Simulation summary

Experiment gives BaCu4As2 (R-3m) a volume of 18.09 Å³/atom (diffraction).
Task: estimate the r2SCAN meta-GGA result for BaCu4As2 (R-3m).
Answer: volume per atom 17.9 Å3/atom

Q: What does DFT (PBEsol) give for Pt3Ni (Pmmm)?
A: The volume per atom is 14.0 Å3/atom.

Q: What does HSE06 hybrid DFT give for BaScAuTe₃ (Cmcm, orthorhombic) (biaxially strained by -1.6% in the (001) plane)?
A: The volume per atom is 29.7 Å3/atom.

Q: What does r2SCAN+rVV10 give for Ag₁₄Sn₂Te₉ (P-1, triclinic)?
A: The volume per atom is 25.8 Å3/atom.